Simulation summary

- Li2O (Fm-3m): vdW-DF-cx isotropic shear modulus 69.1 GPa, isotropic Young's modulus 160 GPa, isotropic Poisson's ratio 0.155, elastic constant C11 198 GPa, elastic constant C12 16.5 GPa, elastic constant C13 16.5 GPa; vs experiment: Young's modulus 140 GPa (ceramic), C11 202 GPa (300 K, inelastic neutron scattering), C12 21.5 GPa (300 K, inelastic neutron scattering)
- hcp Dy (P63/mmc, No. 194): BLYP isotropic shear modulus 22.6 GPa, isotropic Young's modulus 56.7 GPa, isotropic Poisson's ratio 0.255, elastic constant C11 64.8 GPa, elastic constant C12 19.4 GPa, elastic constant C13 26.2 GPa; vs experiment: shear modulus 24.7 GPa (CRC handbook value), Young's modulus 61.4 GPa (α, hexagonal), Poisson's ratio 0.238 (hcp), C11 74.66 GPa (α, hcp, single crystal, 298 K, adiabatic), C12 26.16 GPa (α, hcp, single crystal, 298 K, adiabatic), C13 22.33 GPa (α, hcp, single crystal, 298 K, adiabatic)
- D024 Ni3Ti: r2SCAN+rVV10 isotropic shear modulus 111 GPa, isotropic Young's modulus 286 GPa, isotropic Poisson's ratio 0.284, elastic constant C11 381 GPa, elastic constant C12 152 GPa, elastic constant C13 127 GPa
- spinel Ge3N4: r2SCAN+D3 isotropic shear modulus 185 GPa, isotropic Young's modulus 447 GPa, isotropic Poisson's ratio 0.206, elastic constant C11 414 GPa, elastic constant C12 173 GPa, elastic constant C13 173 GPa; vs experiment: shear modulus 141 GPa (γ, spinel, nanoindentation)
- pseudobrookite-type Ti2MgO5: LAK isotropic shear modulus 79.7 GPa, isotropic Young's modulus 208 GPa, isotropic Poisson's ratio 0.304, elastic constant C11 328 GPa, elastic constant C12 156 GPa, elastic constant C13 113 GPa; vs experiment: Young's modulus 241 GPa (polycrystal)
- AlTa2C MAX phase (P63/mmc, No. 194): r2SCAN+D4 isotropic shear modulus 131 GPa, isotropic Young's modulus 325 GPa, isotropic Poisson's ratio 0.243, elastic constant C11 363 GPa, elastic constant C12 136 GPa, elastic constant C13 136 GPa; vs experiment: shear modulus 121 GPa (polycrystal, experiment), Young's modulus 292 GPa (polycrystal, experiment), Poisson's ratio 0.2 (211 MAX phase)
- CoSb3 skutterudite: r2SCANh isotropic shear modulus 70.0 GPa, isotropic Young's modulus 168 GPa, isotropic Poisson's ratio 0.203, elastic constant C11 209 GPa, elastic constant C12 37.5 GPa, elastic constant C13 37.5 GPa; vs experiment: shear modulus 60 GPa (skutterudite, 298 K, 99% dense), Young's modulus 148 GPa (ultrasound and nanoindentation), Poisson's ratio 0.2 (skutterudite, 298 K, 99% dense)
- hexagonal La2O3 (P-3m1, No. 164): r2SCANh isotropic shear modulus 44.2 GPa, isotropic Young's modulus 118 GPa, isotropic Poisson's ratio 0.341, elastic constant C11 218 GPa, elastic constant C12 129 GPa, elastic constant C13 86.4 GPa
- frankdicksonite (BaF2): LAK isotropic shear modulus 25.3 GPa, isotropic Young's modulus 67.1 GPa, isotropic Poisson's ratio 0.325, elastic constant C11 95.6 GPa, elastic constant C12 47.9 GPa, elastic constant C13 47.9 GPa; vs experiment: shear modulus 25.49 GPa (fluorite, single crystal, 298 K, Hill average of single-crystal constants, ultrasonic pulse), Young's modulus 65 GPa (cubic, 293 K, polycrystal average from single-crystal data), Poisson's ratio 0.309 (fluorite, 298 K, Hill average, pulse superposition), C11 91.99 GPa (single crystal, 298 K), C12 41 GPa (frankdicksonite, single crystal, 298 K)